compound, symmetry, case, method, remark, result, experimental value
trigonal palladium ditelluride (PdTe₂), P3̄m1, +2.4% biaxial strain in the (0001) plane, DFT (r2SCAN), -, "resistivity times mean free path, ρλ (in the basal plane) 13.87 10⁻¹⁶ Ω m²; resistivity times mean free path, ρλ (along c) 16.80 10⁻¹⁶ Ω m²; energy relative to the unstrained cell 10.85 meV/atom; mean in-plane stress, positive in tension 2.844 GPa", -
MgZnO2, P3m1, -, rigid-ion Morse (force field), -, volume 11.8 Å³ per atom, -
TiCuIn2, P4/mmm, -, DFT (PBE), -, volume 18.3 Å³ per atom, -
orthorhombic LuTlLi₂O₄, Pmc2₁, -, DFT (r2SCAN), -, volume 12.0 Å³ per atom, -
KP7, P21/m, -, r2SCAN+rVV10, -, formation energy -0.20 eV per atom, -
tetragonal BPSe₄, I4̄, -, MACE-MPA-0 (machine-learned potential), -, formation energy -0.05 eV per atom, -
orthorhombic PtKSi, Pnma, -, r2SCAN+rVV10, -, least plasma energy over polarisations 0.93 eV; share of sunlight that a flat surface absorbs 60 %; plasmonic quality −ε1/ε2 at 633 nm 0.03; reflectance at 633 nm 43 %; transmittance of daylight through a film 10 nm thick 67 %; contrast of the reflectance between polarisations at 633 nm 59 points, -
tetragonal TlCa₂Sr, I4̄, -, DFT (PBE), -, density 3.99 g/cm³; energy above competing phases 35 meV/atom; cohesive energy 2.10 eV/atom; states at Fermi level 0.93 per eV per atom, -
L12 Co₃Ta, -, +2% uniaxial strain along [001], DFT (PBEsol), -, density 12.75 g/cm³; mean distance to the nearest neighbour 2.522 Å; shortest distance from Ta to its first shell of neighbours 2.522 Å; longest distance from Ta to its first shell of neighbours 2.556 Å; mean transverse strain -0.628 %, "unstrained Co3Ta (α, Cu3Au type, Pm-3m): density = 12.25 g/cm³ (X-ray density, metastable phase, X-ray diffraction)"
cubic La₃Se₄, I4̄3d, -, DFT (r2SCAN), -, volume 26.9 Å³ per atom, volume = 26.56 Å³/atom (diffraction)
orthorhombic Be₄CaNaAs₄, Cmmm, -, r2SCAN+rVV10, -, formation energy -0.53 eV per atom, -
In2ZrSi3O9, P63/m, -, "a calculation of effective masses (r2SCAN on HSE06's structure, without spin-orbit coupling)", -, distance from the holes' edge to the other spin's 0.00 eV, -
RuO2, P42/mnm, +1% uniaxial strain along [001], WC, -, volume 10.4 Å³ per atom, unstrained RuO2 (P42/mnm): volume = 10.46 Å³/atom (diffraction)
monoclinic CoVB₈, P2/m, -, DFT (r2SCAN), -, largest atomic moment 0.46 μB; magnetisation 0.06 T; size of the spin polarisation at Fermi level 27 %; lead of parallel spins over the best other order 11 meV per magnetic atom, -
hydrophilite (calcium chloride), -, temperature: 300, "Boltzmann equation in PET-MAD, on a structure that the potential relaxed and DFT didn't", -, share of the lattice thermal conductivity that is tunnelling between modes at 300 K by the Boltzmann equation in a learned potential 12 %; share of the heat-carrying phonons' scattering that is by four-phonon collisions at 300 K by the Boltzmann equation in a learned potential 24 %; free path beyond which half of the heat is carried at 300 K by the Boltzmann equation in a learned potential 3.7 nm, -
V3Re2F15, C2, element: V, r2SCAN+U+V (U and V by linear response), -, largest moment of an atom by r2SCAN+U+V 2.27 μB, -
tetragonal VYGe, P4/nmm, -, DFT (r2SCAN), -, density 6.05 g/cm³; energy above competing phases 67 meV/atom; cohesive energy 4.88 eV/atom; states at Fermi level 0.39 per eV per atom, -
trigonal TaWN₂, P3m1, -, DFT (r2SCAN), -, "resistivity times mean free path, ρλ (in the basal plane) 9.060 10⁻¹⁶ Ω m²; resistivity times mean free path, ρλ (along c) 14.05 10⁻¹⁶ Ω m²", -
orthorhombic tellurium tetrafluoride (TeF₄), P2₁2₁2₁, +3% shear strain between [001] and [010], PBE+D3(BJ), -, hole mass (harmonic mean over directions) 0.695 m_e; energy relative to the unstrained cell 0.800 meV/atom; shear stress 0.526 GPa, -
SrCaTi2O6, Ama2, -, DFT (r2SCAN), -, density 4.57 g/cm³; energy above competing phases 14 meV/atom; cohesive energy 6.47 eV/atom, -
Be5(BF4)2F8, C2, -, DFT (r2SCAN), -, density 2.41 g/cm³; energy above competing phases 14 meV/atom; cohesive energy 5.29 eV/atom, -
orthorhombic gallium monoxide (GaO), Cmc2₁, -, r2SCAN+rVV10, -, volume 15.2 Å³ per atom, -
orthorhombic AlNaSe₂, Fdd2, -, r2SCAN+rVV10, -, energy above competing phases -55 meV/atom, -
cubic WTlO₃, Pm3̄m, "wavelength: 633, thickness: 200", DFT (PBEsol), -, redness a* -12; yellowness b* -15; chroma C* 20; share of sunlight that a flat surface absorbs 50 %; transmittance of daylight through a film 200 nm thick 13 %; width of the hyperbolic range of photon energy 0.00 eV, -
tetragonal InBN₂, P4̄m2, -, DFT (PBEsol), doubtful, mean electronic relative permittivity 8.361; long-wavelength refractive index (mean over directions) 2.892, -
rhombohedral cadmium germanium nitride (CdGeN₂), R3̄m, -, PET-MAD-S 1.6 (machine-learned potential), -, lowest optical phonon at the zone centre (negative if imaginary) 105.5 cm⁻¹; mean lattice thermal conductivity at 300 K 6.922 W/(m K); lattice thermal conductivity across the c axis at 300 K 7.415 W/(m K); lattice thermal conductivity along the c axis at 300 K 5.937 W/(m K); mean lattice thermal conductivity at 300 K with a single isotope of each element 7.054 W/(m K), -
CaRhSn2, Cmcm, -, linear response in PBEsol, -, electron-phonon coupling λ 0.28, -
rhombohedral zinc silicon nitride (ZnSiN₂), R3̄m, +1.5% uniaxial strain along [1-100], DFT (PBEsol), -, volume 8.6 Å³ per atom, -
half-Heusler SnAuY, F4̄3m, -, DFT (r2SCAN), -, "electron mass in the lightest direction 0.39 mₑ; electron mass in the heaviest direction 0.39 mₑ; density-of-states mass of the electrons 1.39 mₑ; electrons' distance to the next band at their edge 2.12 eV; electrons' least distance to the next band, among the states near their edge 2.06 eV; hole mass in the lightest direction 0.35 mₑ", -
tetragonal ZrHfCN, P4/mmm, -, DFT (PBEsol), -, "resistivity times mean free path, ρλ (mean over directions) 11.26 10⁻¹⁶ Ω m²; resistivity times mean free path, ρλ (in the basal plane) 11.72 10⁻¹⁶ Ω m²; resistivity times mean free path, ρλ (along c) 10.45 10⁻¹⁶ Ω m²; Poisson's ratio (Hill average) 0.203; longitudinal speed of sound in a polycrystal 7.138 km/s; transverse speed of sound in a polycrystal 4.358 km/s", -
orthorhombic NH₄VCl₃, Cmcm, "double counting: following, kelvin: 600", "PBEsol+DMFT at 600 K, paramagnetic", -, paramagnet's gap by DMFT 2.4 eV; paramagnet's largest lasting local moment along one axis by DMFT 2.9 μB; largest instantaneous local moment along one axis by DMFT 3.01 μB, -
monoclinic Co₂BaO₄, P2₁/m, -, r2SCAN+U, -, formation energy -1.77 eV per atom, -